Simulation summary

Task: estimate the r2SCAN+U result for Sr3Fe3TaSi2O14 [P321] (remark: without LO-TO splitting).
Answer: maximum zone-center phonon frequency (no LO-TO splitting) 987 cm^-1

Task: estimate the PBEsol result for Ni5Nb [F-43m, No. 216] (external pressure of 2 GPa) (remark: without LO-TO splitting).
Answer: maximum zone-center phonon frequency (no LO-TO splitting) 468 cm^-1

Q: What does MACE-MPA-0 (machine-learned potential) give for PbCdAg2S2Se2 [Fmm2, No. 42] (remark: without LO-TO splitting)?
A: The maximum zone-center phonon frequency (no LO-TO splitting) is 254 cm^-1.

Q: What does r2SCAN give for CoCu2SiS4 [I-42m, No. 121] (remark: without LO-TO splitting)?
A: The maximum zone-center phonon frequency (no LO-TO splitting) is 489 cm^-1.

Task: estimate the PET-MAD-S 1.6+D3(BJ) (machine-learned potential) result for Cd3Hg2Te5 [R3m] (remark: without LO-TO splitting).
Answer: maximum zone-center phonon frequency (no LO-TO splitting) 158 cm^-1

Q: What does PBEsol give for K3Cu3P2 [R-3m] (at 2 GPa) (remark: without LO-TO splitting)?
A: The maximum zone-center phonon frequency (no LO-TO splitting) is 391 cm^-1.

Q: What does PET-MAD-S 1.6 (machine-learned potential) give for TaZr2SiC4 [P3m1, No. 156] (remark: without LO-TO splitting)?
A: The maximum zone-center phonon frequency (no LO-TO splitting) is 792 cm^-1.

Q: What does MACE-MPA-0 (machine-learned potential) give for Ni2ReTi3 [P4/mmm, No. 123] (-3% axial strain in the [100] direction) (remark: without LO-TO splitting)?
A: The maximum zone-center phonon frequency (no LO-TO splitting) is 274 cm^-1.

Task: estimate the r2SCAN+rVV10 result for P2S7 [P-1] (remark: without LO-TO splitting).
Answer: maximum zone-center phonon frequency (no LO-TO splitting) 708 cm^-1

Q: What does r2SCAN+D3(BJ) give for laitakarite (Bi4Se3) ((0001) plane strained biaxially by +3%, remaining dimensions unchanged) (remark: without LO-TO splitting)?
A: The maximum zone-center phonon frequency (no LO-TO splitting) is 156 cm^-1.

Task: estimate the SevenNet-0 (machine-learned potential) result for BiNi2 [Fd-3m, No. 227] (remark: without LO-TO splitting).
Answer: maximum zone-center phonon frequency (no LO-TO splitting) 211 cm^-1

Task: estimate the r2SCAN result for Ti2La2O7 [P2_1, No. 4] (remark: without LO-TO splitting).
Answer: maximum zone-center phonon frequency (no LO-TO splitting) 795 cm^-1

Q: What does r2SCAN+rVV10 give for Au2PdF6 [P-1, No. 2] (remark: without LO-TO splitting)?
A: The maximum zone-center phonon frequency (no LO-TO splitting) is 588 cm^-1.

Q: What does PET-OMat-S (machine-learned potential) give for FeNbF6 [Fm-3m] (+1% biaxial strain in the (001) plane, other dimensions held) (remark: without LO-TO splitting)?
A: The maximum zone-center phonon frequency (no LO-TO splitting) is 610 cm^-1.

Task: estimate the r2SCAN result for SnPb2Se2Te [P3m1, No. 156] (remark: without LO-TO splitting).
Answer: maximum zone-center phonon frequency (no LO-TO splitting) 150 cm^-1

Q: What does EAM (force field) give for Al2Mo5 [R-3m, No. 166] (remark: without LO-TO splitting)?
A: The maximum zone-center phonon frequency (no LO-TO splitting) is 280 cm^-1.

Task: estimate the HSE06+D3 result for spinel Cr2CdO4 [Fd-3m, No. 227] (remark: without LO-TO splitting).
Answer: maximum zone-center phonon frequency (no LO-TO splitting) 720 cm^-1
As measured, it has a highest zone-centre phonon of 647 cm⁻¹ (cubic spinel, single crystal, 290 K, Raman scattering).

Q: What does r2SCAN give for InScN2 [R3m, No. 160] (ε_biax = -1% in the (0001) plane) (remark: without LO-TO splitting)?
A: The maximum zone-center phonon frequency (no LO-TO splitting) is 602 cm^-1.

Q: What does r2SCAN+U give for CaMn2O4 [Cmcm] (remark: has imaginary modes; without LO-TO splitting)?
A: The maximum zone-center phonon frequency (no LO-TO splitting) is 727 cm^-1.

Q: What does r2SCAN+D3(BJ) give for C10H2F4O2S [P-1, No. 2] (external pressure of 1 GPa) (remark: without LO-TO splitting)?
A: The maximum zone-center phonon frequency (no LO-TO splitting) is 3293 cm^-1.

Q: What does r2SCAN give for Si2Ge3C [Imm2] (+0.5% biaxial strain in the (001) plane) (remark: without LO-TO splitting)?
A: The maximum zone-center phonon frequency (no LO-TO splitting) is 647 cm^-1.

Task: estimate the MACE-MPA-0 (machine-learned potential) result for La4Al2O [I4/mmm] (remark: without LO-TO splitting).
Answer: maximum zone-center phonon frequency (no LO-TO splitting) 290 cm^-1

Q: What does r2SCAN give for AlCo2La [R-3m, No. 166] (remark: without LO-TO splitting)?
A: The maximum zone-center phonon frequency (no LO-TO splitting) is 388 cm^-1.

Task: estimate the r2SCAN+rVV10 result for HgRbCsBr4 [P2_1/m, No. 11] (remark: has imaginary modes; without LO-TO splitting).
Answer: maximum zone-center phonon frequency (no LO-TO splitting) 176 cm^-1

Task: estimate the r2SCAN+rVV10 result for AuSbS2 [C2/c, No. 15] (remark: without LO-TO splitting).
Answer: maximum zone-center phonon frequency (no LO-TO splitting) 349 cm^-1

Task: estimate the r2SCAN result for α-NaFeO2-type SrHfN2 [R-3m] (remark: without LO-TO splitting).
Answer: maximum zone-center phonon frequency (no LO-TO splitting) 619 cm^-1

Q: What does r2SCAN+rVV10 give for rucklidgeite (Bi2PbTe4) (remark: without LO-TO splitting)?
A: The maximum zone-center phonon frequency (no LO-TO splitting) is 143 cm^-1.

Task: estimate the r2SCAN result for SnZnCdO4 [Imma, No. 74] (remark: without LO-TO splitting).
Answer: maximum zone-center phonon frequency (no LO-TO splitting) 607 cm^-1

Q: What does HSEsol give for InSc2Te [R-3m, No. 166] (remark: without LO-TO splitting)?
A: The maximum zone-center phonon frequency (no LO-TO splitting) is 249 cm^-1.

Q: What does PET-OMat-S (machine-learned potential) give for AuSn [P21/m] (remark: without LO-TO splitting)?
A: The maximum zone-center phonon frequency (no LO-TO splitting) is 132 cm^-1.

Q: What does PET-OMat-S (machine-learned potential) give for TaNi6Sn [P4/mmm] (-1% biaxial strain in the (110) plane) (remark: without LO-TO splitting)?
A: The maximum zone-center phonon frequency (no LO-TO splitting) is 257 cm^-1.

Task: estimate the r2SCAN result for GaIn3Sc4Sr4 [I4mm, No. 107] (-1% axial strain in the [110] direction) (remark: without LO-TO splitting).
Answer: maximum zone-center phonon frequency (no LO-TO splitting) 233 cm^-1